First electron affinity
- helium (He): no stable anion
- antimony (Sb): 101 kJ/mol
- boron (B): 27 kJ/mol
- ytterbium (Yb): no stable anion
- sulfur (S): 200 kJ/mol
- gallium (Ga): 29 kJ/mol
- strontium (Sr): 5.0 kJ/mol
- calcium (Ca): 2.4 kJ/mol
- vanadium (V): 51 kJ/mol
- oxygen (O): 141 kJ/mol